AlAsO4 in P2/c by DD-RSH-CAM+SOC → calculated Eg (direct) 6.528 eV
Y3InN2 in P6_3/mmc by r2SCAN meta-GGA → direction-averaged CLTE at 300 K (full QHA with r2SCAN) 9.2 ppm/°C, percentage of the positive CTE contribution offset by negative-Grüneisen modes at 300 K (r2SCAN) 0.00 %
CaPd4InSn2 in R-3m by r2SCAN meta-GGA → main component Vzz of the EFG tensor at Ca -0.63 ×10²¹ V/m², asymmetry parameter of the electric field gradient at Ca 0.00, magnitude of the Ca quadrupole coupling constant 0.623 MHz, Ca NQR frequency ν_NQR (highest line) 0.134 MHz, main component Vzz of the EFG tensor at In -3.95 ×10²¹ V/m², asymmetry parameter of the electric field gradient at In 0.00
Ni2Al in Cmc21 by MACE-MPA-0 (machine-learned potential) → lowest zone-center optical phonon frequency (negative if imaginary) 87.51 cm⁻¹
ZnSeO3 (zinc selenite) in Pbca by r2SCAN meta-GGA → orientation-averaged linear expansion coefficient α(300 K) 12.4 ppm/°C, direction-averaged linear thermal expansivity at 300 K from a full quasi-harmonic calculation 13.7 ppm/°C, average Gruneisen parameter at 300 K 0.70, thermal pressure coefficient at 300 K 1.6 MPa/K, volumetric expansion from zero-point vibrations relative to the static lattice 0.74 % of volume, equilibrium volume at 300 K 13.71 Å³ per atom; vs experimental value: volume = 13.40 Å³/atom (diffraction)
film of cubic TiN (100) on B1 MgO (100) by r²SCAN+rVV10 with HSE06 band edges (remark: this method failed a lab check: a barrier's change between two metals on one substrate) → n-type SBH 1.95 eV, p-type SBH 4.74 eV
Bi6ZrO12 in R-3 by r2SCAN meta-GGA → DOS at the Fermi level 0.37 per eV per atom
Ti4Pd3Au2 in C2/m by r2SCAN meta-GGA → Ti 3d PDOS at EF (states/eV/Ti atom) 1.00, Pd 4d PDOS at EF (states/eV/Pd atom) 0.19, Au 5d PDOS at EF (states/eV/Au atom) 0.11
LaRhAu in P21/c by r2SCAN meta-GGA → DOS at the Fermi level 0.40 per eV per atom
Im-3m W(110) on Pm-3m SrTiO3(110) by r²SCAN+rVV10 (remark: this method failed a lab check: work of separation) → work of separation (WoS) 2.00 J/m2
C6H18B3Cl6N3Pb3 in R3c by LAK → calculated Eg (direct) 3.550 eV
YAl3N4 in Cm, for T = 300 K by r2SCAN meta-GGA → median free path ℓ of the phonons that carry heat 59 nm, median group velocity of heat-carrying phonons 3.9 km/s, thermal-conductivity-weighted median phonon lifetime 15 ps
cadmium tin phosphide chalcopyrite, Sb atom occupying a Sn lattice site (Sb_Sn) by r²SCAN+rVV10 with HSE06 band edges → (+/0) donor level above the valence band 1.18 eV, (+/0) donor level below the conduction band 0.02 eV
C12H21NO in P2_1 by r²SCAN+rVV10 shifted to the HSE06 gap → direct optical absorption onset E_onset at 1 μm⁻¹ 5.61 eV, calculated energy difference ΔE (absorption onset minus band gap) 0.29 eV, direct optical absorption onset E_onset at 10 μm⁻¹ 6.43 eV, α at 589 nm (direct transitions only) 0.00 per μm, η_max of an ideal 0.5 μm thick solar cell (direct transitions only) 0.0 %
NbV4W in F-43m by r2SCAN meta-GGA → absorption cross section per particle volume (C_abs/V) for a small sphere immersed in water, 400 to 700 nm 9.4 μm²/μm³, absorption cross section per particle volume (C_abs/V) for a small sphere immersed in water, 700 to 1350 nm 2.7 μm²/μm³
amorphous Ti38Ge33Ta29 oxide by r²SCAN+rVV10 (remark: a learned potential made the glass) → Cahill-Pohl minimum thermal conductivity at 300 K 0.81 W m⁻¹ K⁻¹, Cahill-Pohl minimum thermal conductivity at high temperature 0.87 W m⁻¹ K⁻¹, compressional wave velocity 4.26 km/s, transverse sound velocity vt 2.40 km/s
CuMgVO4 in Cmcm, interstitial H, in the growth that favours it most by r²SCAN with HSE06 band edges → defect formation enthalpy with the Fermi energy at midgap 1.31 eV
Ti4ZnSiC2 in P-6m2 by HISS → calculated energy gap 0.00 eV
AgIn5S4Se4 in P-42m, Al atom occupying an In lattice site (Al_In) (next to 2 S and 2 Se), 1/10 substitution by r2SCAN meta-GGA → ΔE_sub -0.93 eV
RbAuCl4 (rubidium tetrachloroaurate) in C2/c by r²SCAN+rVV10 → E_above_hull 0.0 meV atom⁻¹, E_coh 2.83 eV/atom, D_calc 4.18 g/cm^3, heat of formation with spin-orbit effects included -1.194 eV/atom; vs experimental value: density = 3.95 g/cm³, formation enthalpy = -614 kJ/mol (isoperibol solution calorimetry)
InB3Sb2As2 in Cm by PET-OMAD-S (machine-learned potential) → G_VRH 52.23 GPa, Hill-averaged Young's modulus 130.7 GPa, νH 0.252, speed of sound (longitudinal, polycrystalline) 5.128 km/s, polycrystalline shear wave velocity 2.955 km/s, Debye temperature (elastic) 367.7 K
Li6WN4 (lithium nitridotungstate) in P4_2/nmc by r2SCAN meta-GGA (remark: without LO-TO splitting) → top zone-centre optical mode 918 cm⁻¹
MnGaSe3 in C2/m by r²SCAN+rVV10 → main component Vzz of the EFG tensor at Mn 3.08 ×10²¹ V/m², asymmetry parameter of the electric field gradient at Mn 0.06, magnitude of the Mn quadrupole coupling constant 24.6 MHz, Mn NQR frequency ν_NQR (highest line) 7.38 MHz, main component Vzz of the EFG tensor at Ga 9.61 ×10²¹ V/m², asymmetry parameter of the electric field gradient at Ga 0.46
Bi(BF4)3 in P6_3/m by r2SCAN meta-GGA → vibrational contribution to the free energy at 50 K 80 meV atom⁻¹, vibrational contribution to the free energy at 100 K 77 meV atom⁻¹, vibrational contribution to the free energy at 200 K 65 meV atom⁻¹, vibrational contribution to the free energy at 298 K 46 meV atom⁻¹, vibrational contribution to the free energy at 600 K -47 meV atom⁻¹, vibrational contribution to the free energy at 1000 K -222 meV atom⁻¹
BaSr6Au3 in P2_1/m by r2SCAN meta-GGA → volume 42.3 Å³ per atom
Y6P5 in C2/m by r2SCAN meta-GGA → real part of the dielectric function at 633 nm 9.1, ε″(633 nm) 7.9
RhIn2 in Cmc2_1, uniaxial strain ε = -1.5% along [001] by MS-B86bl → calculated energy gap 0.00 eV
SrCuSbOSe2 in P21/m, N on O's site by HSE06 hybrid DFT → (0/−) acceptor level above the valence band 0.06 eV, (0/−) acceptor level below the conduction band 1.81 eV
Ba2VO4 in P2_1/c by r²SCAN+U → compression modulus 69 GPa
C14H8N2 in P2_1, 1.5 GPa by HSE06+D3(BJ) (remark: doubtful: the cell isn't fully relaxed) → volume 9.3 Å³ per atom; vs experimental value: C14H8N2 (P21) at ambient pressure: volume = 10.79 Å³/atom (173 K, diffraction)
Ti3Cu2Ga in P4/mmm by r2SCAN meta-GGA → E_f -0.23 eV/atom
ScSiSe3 in R-3, sheet, 4 layers by r²SCAN+D3(BJ) → cleavage energy 0.33 J/m2